Computed values

When CuRbO₂(100) surface (space group C2/c) (12.7-Å-thick slab) is calculated with DFT (PBEsol), the CBM depth below vacuum is 3.94 eV.
We ran r2SCAN+D3(BJ)-ATM on ScSeS(100) surface (space group P2₁) (14.7-Å-thick slab) (remark: doubtful: the cells may differ in a second way, such as a distortion that only some of them made, so their differences needn't come from the stated change) and found that its CBM depth below vacuum is 3.82 eV.
When the (110) surface of Sr2CaBN3 (space group P4/mmm) (7.8 Å film) is calculated with HSE06 hybrid DFT, the CBM depth below vacuum is 1.41 eV.
We ran r2SCAN+U on V₄MnCoO₁₂(011̄) surface (space group P1) (outermost layer 2 O, subsurface MnV₂O₂, from the bulk band edges) and found that its CBM depth below vacuum is 5.65 eV.
When Ga₃Ru(001) surface (space group P4₂/mnm) (outermost layer half a layer of Ga, subsurface RuGa, from the bulk band edges) is calculated with r2SCAN meta-GGA, the CBM depth below vacuum is 3.93 eV.
We ran r2SCAN+U on the (010) surface of Ca2CoWO6 (space group P21/c) (ending in O over O, from the bulk band edges) and found that its CBM depth below vacuum is 3.47 eV.
We ran DFT (PBEsol) on a (010)-oriented surface of SrTa₂O₆ (strontium metatantalate) (space group C2/m) (7.7-Å-thick slab) and found that its CBM depth below vacuum is 2.71 eV.
In the lab, In2Se3 (α) shows a surface electron affinity of 3.6 eV (nanostructure, 57 nm thick nanosheet). When a (101̄0)-oriented surface of In₂Se₃ (indium(III) selenide) (space group P3̄m1) (outermost layer Se (out of InSe), subsurface In (out of InSe) and Se, from the bulk band edges) is calculated with r2SCAN+rVV10, the CBM depth below vacuum is 5.88 eV.
As measured, MoTe2 (P63/mmc) has a surface electron affinity of 4.14 eV (film, 5.6 nm, UPS valence edge combined with the Tauc gap). We ran r2SCAN+rVV10 on 2H-molybdenum ditelluride(0001) surface (space group P6₃/mmc) (outermost layer Te, subsurface Mo, from the bulk band edges) and found that its CBM depth below vacuum is 4.07 eV.
When V₂FeSe₄(201̄) surface (space group Cm) (outermost layer Se, subsurface Se and V, from the bulk band edges) is calculated with r2SCAN meta-GGA, the CBM depth below vacuum is 5.05 eV.
When AgMgCl₃(112̄0) surface (space group R3̄) (13.0-Å-thick slab) is calculated with DFT-LDA, the CBM depth below vacuum is 4.56 eV.
When TiGeO₄(010) surface (space group Cmmm) (outermost layer O, subsurface TiGeO₂, from the bulk band edges) is calculated with HSE06 hybrid DFT, the CBM depth below vacuum is 6.15 eV.
We ran HSE06 hybrid DFT on the (100) surface of CaCrP2O7 (space group P-1) (ending in O over O, O and Ca, from the bulk band edges) and found that its CBM depth below vacuum is 1.83 eV.
We ran r2SCAN meta-GGA on MgSr₂N₂(101) surface (space group Ibam) (outermost layer Sr, subsurface N, from the bulk band edges) and found that its CBM depth below vacuum is 0.93 eV.
When Zn₃Mg₂Te₅(100) surface (space group I4̄m2) (8.8-Å-thick slab) is calculated with r2SCAN meta-GGA, the CBM depth below vacuum is 3.26 eV.
We ran r2SCAN+rVV10 on the (001) surface of ZnAs2O4 (space group P21/c) (ending in O over As2O, from the bulk band edges) and found that its CBM depth below vacuum is 2.21 eV.
When the (110) surface of CrF5 (space group Pbcm) (ending in F over 2 F, from the bulk band edges) is calculated with HSE06 hybrid DFT, the CBM depth below vacuum is 7.87 eV.
We ran r2SCAN meta-GGA on SnCdCu₂SeS₃(010) surface (space group Cm) (outermost layer half a layer of CuS, subsurface CuS, from the bulk band edges) and found that its CBM depth below vacuum is 5.40 eV.